Table 6. Ionization potential of some elements
Element	IE (kJ/mol)
promethium (Pm)	539
dysprosium (Dy)	573
Cf	606
chromium (Cr)	653
nitrogen (N)	1402
palladium (Pd)	804
rubidium (Rb)	403
lanthanum (La)	538
fluorine (F)	1681
astatine (At)	899